DFT results

Crystal, Symmetry, System, Functional, Remark, Average volume per atom [Å^3/atom], observed
Ta2Li, P21/m, at 15 GPa, PBEsol, -, 15, -
Ni-Sn compound Ni₈Sn, I4/mmm, -, r2SCAN, -, 11, -
CsSbCl6, R-3, -, PET-OMat-S (machine-learned potential), -, 35, -
Pt-Ni-Cu compound Pt₄NiCu₅, P4/mmm, ε_biax = +1% in the (001) plane, EAM (force field), doubtful: it relaxed to a cell whose proportions differ from the given one's by over 8%, 13, -
As1 Ca2 Cu2 Sb1, Pmma, -, PET-OMat-S (machine-learned potential), -, 22, -
magnesium beryllium zinc selenide MgBeZn₂Se₄, R3m, -, HSE06, -, 22, -
thallium copper mercury fluoride TlCuHg₂F₈, P1̄, -, r2SCAN+U, -, 14, -
YVS4, P-1, at 2 GPa, HSE06+D3, -, 23, -
Ne, Fm3̄m, -, PBEsol+D3(BJ), -, 20, -
Ba-Sr compound BaSr₂, Pnma, -, r2SCAN, -, 60, -
ordered In₀.₄Al₀.₆Sb, Imm2, -, PET-MAD-S 1.6 (machine-learned potential), -, 32, -
Th, Fm3̄m, -, r2SCAN, -, 32, volume 32.86 Å³/atom (diffraction)
Y-Ni-Au-Zn compound YNiAuZn, R3m, ε_biax = +1.5% in the (0001) plane, PBEsol, -, 18, -
C₁₄H₂₈CoNa₂O₂₀, P1̄, -, r2SCAN+U+rVV10, -, 9, -
PbSi4C, Imm2, -, optB88-vdW, -, 20, -
Pd-Zn-Al compound Pd₂ZnAl₂, P3̄m1, -, r2SCAN, -, 16, -